compound & symmetry & case & method & remark & result & observed \\
\hline
Fe1 O6 Sr3 Y1 & R-3c & at 600 K & r2SCAN+U & - & lattice component of thermal conductivity (κl) 2.9 W/m·K; lattice contribution to thermal conductivity in the isotopically pure limit 2.9 W/m·K; polycrystalline lattice thermal conductivity (100 nm grain size) 2.5 W/m·K; phonon thermal diffusivity 1.0 mm²/s; volumetric specific heat at constant volume 2.76 MJ/(m³ K); heat-capacity-weighted phonon–phonon linewidth in per cent of frequency 6.0 & - \\
Cl1 Mn1 O6 Se2 Sm1 & P-1 & - & r2SCAN+U & - & mean Sm Bader volume 15.1 Å³; mean Mn Bader volume 11.0 Å³; mean Se Bader volume 16.8 Å³; mean Cl Bader volume 29.1 Å³; mean O Bader volume 14.3 Å³ & - \\
O6 Se2 Si1 & P21/c & at 600 K & DFT (r2SCAN) & - & wavenumber below which modes carry 50% of the heat in a polycrystal with 100 nm grains 84 cm-1; wavenumber below which modes carry 90% of the heat in a polycrystal with 100 nm grains 344 cm-1 & - \\
coloradoite (HgTe) & - & +1% uniaxial strain along [111] & DFT (r2SCAN) & - & cell volume per atom 35.7 Å^3/atom & unstrained HgTe (F-43m): volume = 33.50 Å³/atom (diffraction) \\
TiTaPtAl5 & P4/mmm & - & PBEsol+DMFT & - & largest local d moment surviving at long times in the paramagnet 0.392 Bohr magnetons; max. d-shell μ_inst 1.645 Bohr magnetons; quasiparticle mass enhancement 1/Z 1.153 & - \\
As1 F2 K5 O4 & Amm2 & - & DFT (r2SCAN) & - & occupation n_2p per O atom 5.1; normalized first moment of the occupied O 2p projected density of states about the VBM -1.35 eV; occupation n_2p per F atom 5.8; normalized first moment of the occupied F 2p projected density of states about the VBM -1.96 eV & - \\
Br8 Rb1 Tl2 U1 & P2/m & - & r2SCAN+rVV10 & - & E_hull 67 meV per atom; cohesive energy of the solid 3.28 eV atom⁻¹; ρ 5.08 g/cm³; ΔEf with SOC -1.316 eV atom⁻¹ & - \\
As7 Ga8 P1 & F-43m & Si incorporated on the Ga sublattice (SiGa), site 16e at 0.13 0.13 0.13, in the growth that favours it most & r2SCAN with HSE06 band edges & - & defect formation energy ΔHD,q (q = +1, EF = EV) -0.42 eV; defect formation energy ΔHD,q (q = 0, EF = EV) 1.07 eV; defect formation energy ΔHD,q (q = -1, EF = EV) 3.26 eV & - \\
S8 Y1 Zr4 & R-3m & - & DFT (r2SCAN) & - & bulk modulus B0 61 GPa & - \\
Hg1 K1 Sn1 Te4 Tl1 & I222 & at 300 K & r2SCAN+rVV10 & - & wavenumber below which modes carry 50% of the heat in a polycrystal with 100 nm grains 25 cm-1; wavenumber below which modes carry 90% of the heat in a polycrystal with 100 nm grains 68 cm-1 & - \\
Ta4 W5 & P-3m1 & - & DFT (r2SCAN) & - & cell volume per atom 16.7 Å^3/atom & - \\
BaW2TeO9 & P21 & O vacancy, site 2a at 0.21 0.68 0.06 & r2SCAN with HSE06 band edges & further charges may be stable & E(2+/0) - E_VBM 3.28 eV; E_CBM - E(2+/0) 1.33 eV & - \\